Calculated properties

When V$_5$Ru$_6$Zn in Cmmm, #65 is calculated with DFT-r2SCAN, the Curie temp. is 144 K, the T$_{MF}$ is 205 K and the Weiss temperature θ$_W$ is 195 K.
When Sr2Sc2Bi2S in I4/mmm is calculated with DFT-r2SCAN, the Curie temp. is 168 K and the spin wave (SW) bandwidth W$_{SW}$ is 213 meV.
We ran r2SCAN+U on MnSbO$_4$ in Pbcn, #60 and found that its Curie temp. is 68 K, its T$_{MF}$ is 120 K, its Weiss temperature θ$_W$ is 120 K, its spin wave (SW) bandwidth W$_{SW}$ is 32 meV, its spin-wave exchange stiffness D is 25 meV Å² and its exchange stiffness constant A$_{ex}$ is 0.60 pJ/m.
We ran r2SCAN+U on Sr$_3$Cr$_2$O$_8$ in P1, #1 and found that its Curie temp. is 21 K, its T$_{MF}$ is 38 K, its Weiss temperature θ$_W$ is 38 K, its spin wave (SW) bandwidth W$_{SW}$ is 35 meV, its spin-wave exchange stiffness D is 47 meV Å² and its exchange stiffness constant A$_{ex}$ is 0.21 pJ/m.
We ran DFT-r2SCAN on SrCa$_2$F$_7$ in Cm, #8 and found that its Curie temp. is 2.3 K, its T$_{MF}$ is 5.3 K, its Weiss temperature θ$_W$ is 5.3 K and its spin wave (SW) bandwidth W$_{SW}$ is 5.5 meV.
We ran DFT-r2SCAN on NaNiTc$_2$O$_8$ in C2/m, #12 and found that its Curie temp. is 142 K, its T$_{MF}$ is 248 K, its Weiss temperature θ$_W$ is 248 K and its spin wave (SW) bandwidth W$_{SW}$ is 223 meV.
When CuRh2O4 in I41/amd is calculated with DFT-r2SCAN, the Curie temp. is 94 K, the T$_{MF}$ is 113 K, the Weiss temperature θ$_W$ is 113 K and the spin wave (SW) bandwidth W$_{SW}$ is 100 meV. Experimentally, it has a Curie-Weiss temperature of -70 K (tetragonally distorted spinel).
When BiMnCr$_2$O$_8$ in Cmmm, #65 is calculated with DFT-r2SCAN, the Curie temp. is 244 K, the T$_{MF}$ is 355 K, the Weiss temperature θ$_W$ is -66 K and the spin wave (SW) bandwidth W$_{SW}$ is 135 meV.
We ran DFT-r2SCAN on In$_2$Rh$_2$O$_7$ in Fd$\bar{3}$m, #227 and found that its Curie temp. is 260 K, its T$_{MF}$ is 337 K, its Weiss temperature θ$_W$ is 337 K and its spin wave (SW) bandwidth W$_{SW}$ is 218 meV.
When MnFeAlS$_4$ in P4$_1$22, #91 is calculated with DFT-r2SCAN, the Curie temp. is 497 K, the T$_{MF}$ is 738 K, the Weiss temperature θ$_W$ is -998 K and the spin wave (SW) bandwidth W$_{SW}$ is 96 meV.
When rubidium tetrachlorocuprate(II) (Rb$_2$CuCl$_4$) in Cmce, #64 is calculated with r2SCAN+U+rVV10, the Curie temp. is 20 K, the T$_{MF}$ is 48 K, the Weiss temperature θ$_W$ is 48 K and the spin wave (SW) bandwidth W$_{SW}$ is 49 meV.
When Ni$_3$Pd$_2$AuSe$_8$ in R3m, #160 is calculated with DFT-r2SCAN, the Curie temp. is 121 K, the T$_{MF}$ is 146 K, the Weiss temperature θ$_W$ is 146 K and the spin wave (SW) bandwidth W$_{SW}$ is 253 meV.
When Ta$_2$CoP in P2$_1$/m, #11 is calculated with DFT-r2SCAN, the Curie temp. is 60 K, the T$_{MF}$ is 81 K, the Weiss temperature θ$_W$ is 81 K and the spin wave (SW) bandwidth W$_{SW}$ is 138 meV.
We ran r2SCAN+U+rVV10 on KYVBr6 in P-31c and found that its Curie temp. is 1.2 K, its T$_{MF}$ is 1.7 K, its Weiss temperature θ$_W$ is 1.7 K, its spin wave (SW) bandwidth W$_{SW}$ is 0.44 meV, its spin-wave exchange stiffness D is 2.0 meV Å² and its exchange stiffness constant A$_{ex}$ is 0.01 pJ/m.
We ran DFT-r2SCAN on SrNbF$_6$ in R$\bar{3}$m, #166 and found that its Curie temp. is 0.50 K, its T$_{MF}$ is 0.69 K, its Weiss temperature θ$_W$ is 0.69 K, its spin wave (SW) bandwidth W$_{SW}$ is 0.55 meV, its spin-wave exchange stiffness D is 1.8 meV Å² and its exchange stiffness constant A$_{ex}$ is 0.00 pJ/m.
We ran r2SCAN+U on SrCuCr$_2$O$_8$ in P$\bar{1}$, #2 and found that its Curie temp. is 1.7 K, its T$_{MF}$ is 3.9 K, its Weiss temperature θ$_W$ is 3.9 K, its spin wave (SW) bandwidth W$_{SW}$ is 4.1 meV, its spin-wave exchange stiffness D is 2.4 meV Å² and its exchange stiffness constant A$_{ex}$ is 0.01 pJ/m.
When BiCoRhO$_6$ in P312, #149 is calculated with DFT-r2SCAN, the Curie temp. is 163 K, the T$_{MF}$ is 220 K, the Weiss temperature θ$_W$ is 220 K and the spin wave (SW) bandwidth W$_{SW}$ is 129 meV.
We ran DFT-r2SCAN on Ti4RuBi2 in I4/mcm and found that its Curie temp. is 119 K and its spin wave (SW) bandwidth W$_{SW}$ is 294 meV.
When RbTl$_2$VF$_6$ in P2$_1$/c, #14 is calculated with r2SCAN+U, the Curie temp. is 0.46 K, the T$_{MF}$ is 0.58 K, the Weiss temperature θ$_W$ is 0.58 K, the spin wave (SW) bandwidth W$_{SW}$ is 0.24 meV, the spin-wave exchange stiffness D is 1.0 meV Å² and the exchange stiffness constant A$_{ex}$ is 0.00 pJ/m.
We ran r2SCAN+U on double perovskite bismuth nickel manganese oxide in P2$_1$/c, #14 and found that its Curie temp. is 147 K, its T$_{MF}$ is 216 K, its Weiss temperature θ$_W$ is 201 K, its spin wave (SW) bandwidth W$_{SW}$ is 99 meV, its spin-wave exchange stiffness D is 90 meV Å² and its exchange stiffness constant A$_{ex}$ is 1.6 pJ/m. Measurements on Bi2NiMnO6 (C2) find a Curie temperature of 140 K and a Curie-Weiss temperature of 140 K (roughly, from the magnetic susceptibility, on a polycrystal).
When RbTl$_2$MoBr$_6$ in P2$_1$/c, #14 is calculated with r2SCAN+U+rVV10, the Curie temp. is 3.5 K, the T$_{MF}$ is 4.9 K, the Weiss temperature θ$_W$ is 4.9 K, the spin wave (SW) bandwidth W$_{SW}$ is 1.6 meV, the spin-wave exchange stiffness D is 6.7 meV Å² and the exchange stiffness constant A$_{ex}$ is 0.02 pJ/m.
We ran r2SCAN+U on AgV(SO$_4$)$_2$ in R$\bar{3}$, #148 and found that its Curie temp. is 2.0 K, its T$_{MF}$ is 3.7 K, its Weiss temperature θ$_W$ is 3.7 K, its spin wave (SW) bandwidth W$_{SW}$ is 1.4 meV, its spin-wave exchange stiffness D is 1.6 meV Å² and its exchange stiffness constant A$_{ex}$ is 0.01 pJ/m.
When SrV$_3$(BO$_3$)$_4$ in P1, #1 is calculated with r2SCAN+U, the Curie temp. is 88 K, the T$_{MF}$ is 215 K, the Weiss temperature θ$_W$ is 188 K, the spin wave (SW) bandwidth W$_{SW}$ is 151 meV, the spin-wave exchange stiffness D is 81 meV Å² and the exchange stiffness constant A$_{ex}$ is 0.80 pJ/m.
We ran DFT-r2SCAN on Ba$_3$Fe$_2$HfO$_9$ in P$\bar{3}$m1, #164 and found that its Curie temp. is 389 K, its T$_{MF}$ is 699 K, its Weiss temperature θ$_W$ is 699 K and its spin wave (SW) bandwidth W$_{SW}$ is 193 meV.
When RbTl2TiI6 in P1 is calculated with r2SCAN+U+rVV10, the Curie temp. is 1.1 K, the T$_{MF}$ is 1.4 K, the Weiss temperature θ$_W$ is 1.4 K and the spin wave (SW) bandwidth W$_{SW}$ is 1.2 meV.
When BaV$_3$(BO$_3$)$_4$ in P1, #1 is calculated with r2SCAN+U, the Curie temp. is 57 K, the T$_{MF}$ is 120 K, the Weiss temperature θ$_W$ is 79 K, the spin wave (SW) bandwidth W$_{SW}$ is 117 meV, the spin-wave exchange stiffness D is 43 meV Å² and the exchange stiffness constant A$_{ex}$ is 0.41 pJ/m.
We ran r2SCAN+U on MgV$_3$(SO$_4$)$_6$ in P1, #1 and found that its Curie temp. is 31 K, its T$_{MF}$ is 55 K, its Weiss temperature θ$_W$ is 40 K, its spin wave (SW) bandwidth W$_{SW}$ is 46 meV, its spin-wave exchange stiffness D is 53 meV Å² and its exchange stiffness constant A$_{ex}$ is 0.24 pJ/m.
We ran DFT-r2SCAN on Y$_5$Sn$_2$Sb$_2$ in Cmce, #64 and found that its Curie temp. is 74 K, its T$_{MF}$ is 89 K, its Weiss temperature θ$_W$ is 88 K and its spin wave (SW) bandwidth W$_{SW}$ is 309 meV.
When Ba2PtGaO6 in R-3m is calculated with DFT-r2SCAN, the Curie temp. is 156 K, the T$_{MF}$ is 211 K, the Weiss temperature θ$_W$ is 202 K and the spin wave (SW) bandwidth W$_{SW}$ is 168 meV.
When InRhSbO$_6$ in P$\bar{3}$1c, #163 is calculated with DFT-r2SCAN, the Curie temp. is 134 K, the T$_{MF}$ is 187 K, the Weiss temperature θ$_W$ is 187 K and the spin wave (SW) bandwidth W$_{SW}$ is 138 meV.
When Ba$_2$InReO$_6$ in Fm$\bar{3}$m, #225 is calculated with DFT-r2SCAN, the Curie temp. is 236 K, the T$_{MF}$ is 296 K, the Weiss temperature θ$_W$ is 296 K and the spin wave (SW) bandwidth W$_{SW}$ is 103 meV.
When CaCoZnGa$_2$ in P4/mmm, #123 is calculated with DFT-r2SCAN, the Curie temp. is 332 K, the T$_{MF}$ is 455 K, the Weiss temperature θ$_W$ is 455 K and the spin wave (SW) bandwidth W$_{SW}$ is 351 meV.